WTiC2 (space group P-6m2) was studied in DFT-PBEsol, where its resistivity at 300 K equals 66.2 μΩ cm.

Within r2SCAN+U, NiS2O7 (space group C2) is found to have a density of 3.32 g/cm³.

Within DFT-PBE, wurtzite AlN (space group P63mc) (+2% biaxial strain in the (0001) plane) is found to have a hole mass (harmonic mean over directions) of 0.637 m_e, an energy relative to the unstrained cell of 11.19 meV/atom and a mean in-plane stress, positive in tension of 8.259 GPa.

Within DFT (r2SCAN), Bi4Sm2O9 (space group P2) is found to have a formation energy of -2.09 eV per atom.

Within hybrid DFT (HSE06), Ga2AlPAs2 (space group P3m1) is found to have a calculated smallest direct gap of 1.614 eV.

Within DFT (r2SCAN), BaS (space group Cmcm) is found to have a volume of 30.8 Å³ per atom. Experiment gives BaS (Fm-3m) a volume of 32.58 Å³/atom (diffraction).

Within DFT (r2SCAN), Ba2ZnTeO6 (space group Fm-3m) is found to have a density of 6.92 g/cm³, an energy above competing phases of -42 meV/atom and a cohesive energy of 4.69 eV/atom.

Within DFT (r2SCAN), n = 2 Ruddlesden–Popper Ti2Sr3O7 is found to have a density of 5.04 g/cm³, an energy above competing phases of -2 meV/atom and a cohesive energy of 6.28 eV/atom.

VPSe3 (space group Cmc2_1) was studied in DFT (r2SCAN), where its density equals 4.48 g/cm³, its energy above competing phases equals -54 meV/atom and its cohesive energy equals 3.74 eV/atom.

Within r2SCAN+rVV10, NaMgBi (space group P4/nmm) is found to have a density of 4.99 g/cm³ and a cohesive energy of 2.35 eV/atom.

Within DFT (r2SCAN), Pb2Na2S3 (space group I2_13) is found to have a density of 5.33 g/cm³ and a cohesive energy of 3.29 eV/atom.

Within r2SCAN+D4, HfNF (space group Pmmn) is found to have a net magnetic moment of 0.00 μB per atom.